Simulation summary

compound; space group; system; functional; result; observed
CuKO; I4/mmm, no. 139; -; r2SCAN; "molar heat capacity at constant volume at 50 K 20.7 J/(mol K); molar heat capacity at constant volume at 100 K 41.4 J/(mol K); molar heat capacity at constant volume at 200 K 57.6 J/(mol K); molar heat capacity at constant volume at 298 K 64.8 J/(mol K); molar heat capacity at constant volume at 600 K 71.7 J/(mol K); molar heat capacity at constant volume at 1000 K 73.8 J/(mol K)"; -
WCoRuIr; Pmmm; -; r2SCAN; "energy above the convex hull 115 meV per atom; cohesive energy 6.62 eV/atom; N(EF) 0.48 per eV per atom; bare electronic specific heat coefficient γ 4.52 mJ/(mol K²); ρ 16.56 g/cm³; formation energy E_f calculated with spin–orbit coupling (SOC) -0.087 eV/atom"; -
SnGaCr4N2; P-6m2, no. 187; -; r2SCAN; "energy above the convex hull 140 meV per atom; cohesive energy 4.03 eV/atom; N(EF) 0.23 per eV per atom; bare electronic specific heat coefficient γ 4.40 mJ/(mol K²); ρ 6.91 g/cm³; formation energy E_f calculated with spin–orbit coupling (SOC) -0.325 eV/atom"; -
SnLa4SbSe2; P2/m, no. 10; -; r²SCAN+rVV10; "energy above the convex hull 15 meV per atom; cohesive energy 5.32 eV/atom; N(EF) 0.31 per eV per atom; bare electronic specific heat coefficient γ 5.76 mJ/(mol K²); ρ 6.24 g/cm³; formation energy E_f calculated with spin–orbit coupling (SOC) -1.755 eV/atom"; -
Ni12Ho2As7; P-6, no. 174; -; r2SCAN; "energy above the convex hull 0.0 meV per atom; N(EF) 0.52 per eV per atom; bare electronic specific heat coefficient γ 25.6 mJ/(mol K²); ρ 9.15 g/cm³"; -
Fe; P6/mmm, no. 191; (11-20) slab, 5.7 Å film; PBEsol+DMFT; linear specific heat coefficient γ 15.28 mJ/(mol K²); -
Cu2TaHfSi4; P4mm, no. 99; -; r2SCAN; "energy above the convex hull 9 meV per atom; cohesive energy 5.52 eV/atom; N(EF) 0.15 per eV per atom; bare electronic specific heat coefficient γ 2.88 mJ/(mol K²); ρ 8.61 g/cm³; formation energy E_f calculated with spin–orbit coupling (SOC) -0.421 eV/atom"; -
Nb3Te4; P63/m, no. 176; -; PBEsol+DMFT; linear specific heat coefficient γ 11.753 mJ/(mol K²); Sommerfeld coefficient 18.69 mJ/(mol K²)
Ga2Au5Sr2; P4/mmm, no. 123; -; r2SCAN; "energy above the convex hull 83 meV per atom; cohesive energy 3.50 eV/atom; N(EF) 0.32 per eV per atom; bare electronic specific heat coefficient γ 6.84 mJ/(mol K²); ρ 11.02 g/cm³; formation energy E_f calculated with spin–orbit coupling (SOC) -0.568 eV/atom"; -
MnCaB4; Pbam, no. 55; -; r2SCAN; "energy above the convex hull 10 meV per atom; cohesive energy 5.45 eV/atom; N(EF) 0.14 per eV per atom; bare electronic specific heat coefficient γ 1.98 mJ/(mol K²); ρ 3.96 g/cm³"; -
NiPd2Co2; R3m, no. 160; -; PBEsol+DMFT; linear specific heat coefficient γ 90.10 mJ/(mol K²); -
PdPtSr2; Fm-3m, no. 225; -; PET-OMAD-S (machine-learned potential); "min. optical phonon freq. at Γ (imag. as negative) 58.92 cm-1; mean linear thermal expansivity at 300 K 17.96 ×10⁻⁶ K⁻¹; macroscopic Grüneisen parameter at 300 K 1.715; isobaric heat capacity at 300 K 100.80 J/(mol K); S_298.15 197.84 J/(mol K)"; -
Zr4C2Se; R-3m, no. 166; -; r2SCAN; "energy above the convex hull 56 meV per atom; cohesive energy 6.84 eV/atom; N(EF) 0.33 per eV per atom; bare electronic specific heat coefficient γ 5.46 mJ/(mol K²); ρ 6.54 g/cm³"; -
AlAuCa; Pnma, no. 62; -; r2SCAN; "energy above the convex hull 0.0 meV per atom; cohesive energy 3.78 eV/atom; N(EF) 0.34 per eV per atom; bare electronic specific heat coefficient γ 2.37 mJ/(mol K²); ρ 6.88 g/cm³; formation energy E_f calculated with spin–orbit coupling (SOC) -0.779 eV/atom"; -
Co3Pd; Pmmn; on the lattice of Co3Ni; PBEsol+DMFT; linear specific heat coefficient γ 57.84 mJ/(mol K²); -
Co3SrB2; P6/mmm, no. 191; -; r2SCAN; "energy above the convex hull 188 meV per atom; cohesive energy 4.78 eV/atom; N(EF) 0.33 per eV per atom; bare electronic specific heat coefficient γ 4.62 mJ/(mol K²); ρ 7.12 g/cm³"; -
CaLiN; Pna21, no. 33; element: Li; r²SCAN, harmonic; "ratio of upper to lower edge energy of the lowest-energy phonon gap with the r2SCAN meta-GGA (taken as 1 if gapless) 1.03; zero-point energy (r2SCAN) 60.8 meV per atom; r2SCAN vibrational entropy at 298 K 57.0 J/(mol K); Li phonon band center from r2SCAN 392 cm-1; r²SCAN average force constant of lithium 68 N/m; RMS displacement of Li along one axis at 0 K (r2SCAN) 0.086 Å"; -
L12 InNi3; -; +5.4% shear strain between [110] and [001]; PBEsol+DMFT; linear specific heat coefficient γ 26.032 mJ/(mol K²); InNi3 (P63/mmc): Sommerfeld coefficient 51.6 mJ/(mol K²) (with the phonons' share taken from Ni₃Sn, at a low temperature, from the heat capacity, on a sintered polycrystal)
Y3PtSe2; Fddd; -; r2SCAN; "energy above the convex hull 30 meV per atom; cohesive energy 5.65 eV/atom; N(EF) 0.47 per eV per atom; bare electronic specific heat coefficient γ 6.72 mJ/(mol K²); ρ 6.96 g/cm³; formation energy E_f calculated with spin–orbit coupling (SOC) -1.801 eV/atom"; -
Al4NbC5; I4/m; -; PBEsol+DMFT; linear specific heat coefficient γ 13.56 mJ/(mol K²); -
Al4MnLa; Pmma, no. 51; -; PBEsol+DMFT; linear specific heat coefficient γ 51.852 mJ/(mol K²); -
NbS2; P-6m2, no. 187; -; PBEsol+DMFT; linear specific heat coefficient γ 7.803 mJ/(mol K²); NbS2 (P63/mmc): Sommerfeld coefficient 18.39 mJ/(mol K²) (below 10 K, from the heat capacity, on a polycrystal)
Mn6AlGe; Pm-3; -; r2SCAN; "energy above the convex hull 74 meV per atom; cohesive energy 3.45 eV/atom; N(EF) 0.56 per eV per atom; bare electronic specific heat coefficient γ 10.56 mJ/(mol K²); ρ 6.28 g/cm³"; -
Al2CS; I-42d, no. 122; -; r2SCAN; "molar heat capacity at constant volume at 50 K 4.8 J/(mol K); molar heat capacity at constant volume at 100 K 23.6 J/(mol K); molar heat capacity at constant volume at 200 K 55.2 J/(mol K); molar heat capacity at constant volume at 298 K 72.4 J/(mol K); molar heat capacity at constant volume at 600 K 90.8 J/(mol K); molar heat capacity at constant volume at 1000 K 96.4 J/(mol K)"; -